First-principles data

We ran r²SCAN on MgPd$_{6}$Au$_{8}$ (R-3, rhombohedral) and found that its permittivity at 633 nm (ε1) is -3.8 and its permittivity at 633 nm (ε2) is 19. We ran GGA-PBEsol on CrFe$_{5}$Tl$_{2}$ (I4/mmm, tetragonal) (remark: doubtful) and found that its lattice constant c is 11.70 Å. When MgTi$_{2}$Ir$_{2}$ (P4/mbm, tetragonal) is calculated with GGA-PBEsol, the bulk modulus is 176 GPa. When MnAuSn$_{2}$ (P-3m1, trigonal) is calculated with r²SCAN, the interband ε2 (3 eV) is 10 and the interband ε2 (5 eV) is 5.0. We ran r²SCAN+rVV10 on a-Ge–As–S (40 at.% Ge, 25 at.% As and 35 at.% S) (remark: a learned potential made the glass) and found that its density is 4.04 g/cm³. When Li$_{5}$NbO$_{5}$ (C2/m, monoclinic) is calculated with r²SCAN, the formation energy is -2.5 eV per atom. We ran r²SCAN on HgMn(SeCN)4 (I-4) and found that its nearest neighbours (C–N) is 1.17 Å, its nearest neighbours (C–Se) is 1.79 Å, its nearest neighbours (Mn–N) is 2.03 Å and its nearest neighbours (Hg–Se) is 2.71 Å. We ran r²SCAN on MgRuNbO$_{6}$ (P4$_{2}$nm, tetragonal) and found that its bulk over shear modulus is 2.16, its longitudinal sound speed is 7.62 km/s, its transverse sound speed is 4.08 km/s, its mean sound speed is 4.56 km/s, its Debye temperature is 609 K and its minimum lattice thermal conductivity is 1.8 W/(m K). We ran r²SCAN on Gd$_{2}$Hf$_{2}$O$_{7}$ (C2/m, monoclinic) (at 300 kelvin) and found that its lattice thermal conductivity is 5.7 W/(m K), its isotopically pure lattice thermal conductivity is 5.7 W/(m K), its lattice thermal conductivity in 100 nm grains is 3.8 W/(m K), its lattice thermal diffusivity is 2.9 mm²/s, its isochoric heat capacity is 1.99 MJ/(m³ K) and its heat capacity weighted anharmonic linewidth percent of frequency is 2.4. Experiment gives Gd2Hf2O7 (Fd-3m) a thermal conductivity of 1.8 W/(m K) (polycrystal, 295 K). We ran r²SCAN+rVV10 on Zn3Al2Te6 (R3) and found that its vibrational free energy (50 K) is 26 meV/atom, its vibrational free energy (100 K) is 20 meV/atom, its vibrational free energy (200 K) is -4 meV/atom, its vibrational free energy (298 K) is -40 meV/atom, its vibrational free energy (600 K) is -192 meV/atom and its vibrational free energy (1000 K) is -453 meV/atom. We ran r²SCAN+U on Na2CdMnCl6 (R3) and found that its electron effective mass is 0.52 electron masses. When Ca$_{3}$Cu$_{8}$Ga (R3m, rhombohedral) is calculated with r²SCAN, the nearest neighbours (Cu–Cu) is 2.52 Å, the nearest neighbours (Cu–Ga) is 2.86 Å and the nearest neighbours (Ca–Cu) is 2.87 Å. We ran r²SCAN on an ordered PbS$_{0.8}$Te$_{0.2}$(001) slab (Immm, orthorhombic) (10.6 Å thick film) and found that its surface ionization energy is 4.4 eV. We ran HSE on NiCm6Si2S14 (P3) and found that its computed band gap is 2.9 eV. We ran HSE on Hg2GeSiAs4 (I-4) (-2% uniaxial strain along [001]) (remark: doubtful: the run may have ended in a false, metastable or unconverged electronic or spin state) and found that its volume is 25 Å³ per atom. When Hf3NbSn2 (Amm2) is calculated with GGA-PBEsol (remark: doubtful: it relaxed to a cell whose proportions differ from the given one's by over 8%), the volume is 20 Å³ per atom. We ran MS0 on ordered In$_{0.25}$Ga$_{0.25}$Al$_{0.5}$N (I-4, tetragonal) ((001) plane strained biaxially by +3%) and found that its volume is 12 Å³ per atom. We ran r²SCAN+D3(BJ) on CH6BF4N3 (R3m) (at 1 GPa) (remark: doubtful) and found that its hole mass (harmonic mean over directions) is 3.349 m_e. When PtSe$_{2}$(0001) (P-3m1) covered by CoAl(110) (Pm-3m) is calculated with r²SCAN+rVV10, the work of separation is 1.27 J/m², the shortest distance across is 2.28 Å and the contact potential is 0.0733 eV. We ran r²SCAN+U on a Ca$_{4}$V$_{2}$O$_{9}$(100) slab (P2$_{1}$/c, monoclinic) and found that its surface ionization energy is 6.9 eV. We ran r²SCAN on a random alloy of Lu1.5Bi0.5Sn2O7 (Fd-3m) and found that its volume is 13 Å³ per atom. When ZrRh$_{2}$IrB (P4/mmm, tetragonal) is calculated with r²SCAN, the field gradient's asymmetry (B) is 0.00. We ran GGA-PBEsol on ordered BaS$_{0.5}$Te$_{0.5}$ (R3m, rhombohedral) and found that its volume is 49 Å³ per atom. When a MnFe$_{4}$SiB$_{2}$(001) slab (I4/mcm, tetragonal) (top layer a half-occupied layer of Si, then 2 Fe) is calculated with r²SCAN, the outer atoms move out from slab middle (Si) is -0.03 Å. When delta-LaB$_{3}$O$_{6}$ is calculated with r²SCAN+SOC, the r2SCAN gap with the coupling is 4.99 eV. We ran r²SCAN on Li$_{3}$Nd$_{2}$(BO$_{3}$)$_{3}$ (P2$_{1}$/c, monoclinic) and found that its elastic constant (C44) is 44.8 GPa, its elastic constant (C55) is 39.5 GPa, its elastic constant (C66) is 54.0 GPa, its elastic constant (C15) is -1.1 GPa, its elastic constant (C25) is -3.0 GPa and its elastic constant (C35) is -0.5 GPa. When ScRhAu$_{2}$ (P4/mmm, tetragonal) is calculated with r²SCAN, the shear modulus is 62.3 GPa, the Young's modulus is 166 GPa, the Poisson ratio is 0.33, the density is 13.6 g/cm³, the hydrostatic bulk modulus is 166 GPa and the universal anisotropy index is 0.73. We ran r²SCAN on Mg$_{2}$Pd$_{5}$Au$_{2}$ (C2/m, monoclinic) and found that its states at Fermi level with spin-orbit coupling is 0.40 per eV per atom. When Ti$_{4}$MoIr$_{3}$ (I4/mmm, tetragonal) is calculated with r²SCAN, the superconducting temperature at other mu star (0.10) is 1.3 K and the superconducting temperature at other mu star (0.16) is 0.33 K. When Cu(NO$_{3}$)$_{2}$·6H$_{2}$O (P-1, triclinic) is calculated with HSE, the sizes of the largest moments within atomic spheres (Cu) is 0.81 μB. When monoclinic BaBiO$_{3}$ (C2/m, monoclinic) ((001) plane strained biaxially by -1.5%) is calculated with PET-OMAD-S (machine-learned potential), the volume is 16 Å³ per atom. Experiment gives unstrained BaBiO3 (C2/m) a volume of 16.42 Å³/atom (diffraction). We ran r²SCAN+U+rVV10 on Mn$_{5}$SnO$_{12}$ (C2/m, monoclinic) and found that its isochoric specific heat at 298 K is 0.531 J/(g K).